DFT results

compound; space group; case; functional; remark; result; experiment
MgNi2Bi; P3; -; r2SCAN+rVV10; -; enthalpy of formation -0.12 eV/atom; -
HfAt2O7; Cmcm; -; r2SCAN meta-GGA; -; "ΔE_hull 23 meV atom⁻¹; density 7.44 g/cm3; ΔHf (incl. SOC) -1.232 eV/atom"; -
Pt2Hf8N7; R-3m; -; r2SCAN meta-GGA; -; enthalpy of formation -1.67 eV/atom; -
La3CuAl; C2/m; -; r2SCAN meta-GGA; -; "electric field gradient Vzz at Cu -5.12 ×10²¹ V/m²; η of the EFG at Cu 0.06; Cu quadrupolar coupling magnitude 27.2 MHz; highest Cu NQR frequency 13.6 MHz; electric field gradient Vzz at Al 1.18 ×10²¹ V/m²; η of the EFG at Al 0.46"; -
YbBr3; C2/m; -; r2SCAN+rVV10; -; "density-of-states mass md* for holes 3.8 m_0; 300 K effective density of valence-band states NV 1.9e+20 per cm³; VB1–VB2 splitting in the spin channel of the VBM 0.00 eV"; -
Ba3W2O9; C2/c; -; HSE06, of the electrons alone, at long wavelengths; -; "double refraction 0.117; refractive index n 2.033"; -
Y2MoO6; P212121; -; r2SCAN meta-GGA; -; "modulus of rigidity 51 GPa; elastic modulus (E) 136 GPa"; -
InGaAs (In content 31.25%)/In0.5Al0.125Ga0.375As0.6875Sb0.3125 (substrate: InP(001)); -; -; HSE06 + spin-orbit coupling; -; calculated bandgap of the first layer 0.589 eV; -
IrAl2; P-62m; -; LAK; -; calculated VBM–CBM gap 0.00 eV; -
3R-MoSe2; R3m; -; r2SCAN+rVV10; -; K0 50 GPa; MoSe2 (P63/mmc): bulk modulus 45.7 GPa
Sr2PdIrO6; C2/m; (31-1) surface, ending in O over O, O and Sr2PdIr; r2SCAN meta-GGA; -; change in distance of the outermost O atoms from the slab midplane on relaxation -0.12 Å; -
pseudobrookite-type Sc2TiO5; -; under biaxial strain of +2.4% in the (001) plane, other dimensions fixed; HSE06 hybrid DFT; -; calculated VBM–CBM gap 4.79 eV; -
Sc4Ge2O; I4/mmm; Ge-site Al, 1-in-10 replacement; HSE06 hybrid DFT; doubtful: the cells may differ in a second way, such as a distortion that only some of them made, so their differences needn't come from the stated change; electronic density of states near the Fermi level (within about 0.4 eV) 0.615 states/eV per atom; -
CuGa3As2Se2; P-4m2; As-site O, under the most favorable growth conditions for the defect; r2SCAN with HSE06 band edges; further charges may be stable; formation energy ΔEf with the Fermi level at the center of the bandgap 2.50 eV; -
CoSi64; P-43m; -; r2SCAN meta-GGA; -; "number of electrons in occupied 3d states per Co atom 8.1; occupied Co 3d band center relative to the Fermi level -2.15 eV; number of electrons in occupied 3p states per Si atom 2.8; occupied Si 3p band center relative to the Fermi level -4.34 eV"; -
Ba2YF7; C2/c; -; HSE06 hybrid DFT; -; "calculated smallest direct band-gap energy Eg,dir 9.25 eV; calculated SOC-corrected band gap 9.21 eV"; -
In3AlP3Sb; Pmm2; +1% biaxial strain parallel to (100); PET-OMat-S+D3(BJ) (machine-learned potential); without LO-TO splitting; ω_max(Γ) 389 cm^-1; -
Zr2Cr4Ni3C3; C2/c; -; r2SCAN meta-GGA; -; enthalpy of formation -0.27 eV/atom; -
h-YInO3; -; -; r2SCAN+rVV10; -; cell volume per atom 13.9 Å3/atom; volume 13.86 Å³/atom (diffraction)
ScAuSnS3; Cmcm; lattice parameters set to YAuSnS3 values; DFT (PBEsol); -; electron effective mass 0.37 m_0; -
MnFe5Al4; Pmm2; -; r2SCAN meta-GGA; -; "number of electrons in occupied 3d states per Mn atom 5.7; occupied Mn 3d band center relative to the Fermi level -2.75 eV; number of electrons in occupied 3d states per Fe atom 6.8; occupied Fe 3d band center relative to the Fermi level -2.72 eV; number of electrons in occupied 3p states per Al atom 2.5; occupied Al 3p band center relative to the Fermi level -4.12 eV"; -
RuBrCl5; C2/c; -; r2SCAN+rVV10; -; "electric field gradient Vzz at Ru 6.83 ×10²¹ V/m²; η of the EFG at Ru 0.41; Ru quadrupolar coupling magnitude 76.0 MHz; highest Ru NQR frequency 22.1 MHz; electric field gradient Vzz at Br 123 ×10²¹ V/m²; η of the EFG at Br 0.03"; -
a-Si0.657N0.343:H (33 at.% H, density 2.417 g/cm³); -; -; r2SCAN+rVV10; a learned potential made the glass; pressure P 5.3 GPa; -
InAlP2; I-42d; Al 2p3/2; HSE06 hybrid DFT; -; binding energy with respect to the top of the valence band 72.41 eV; -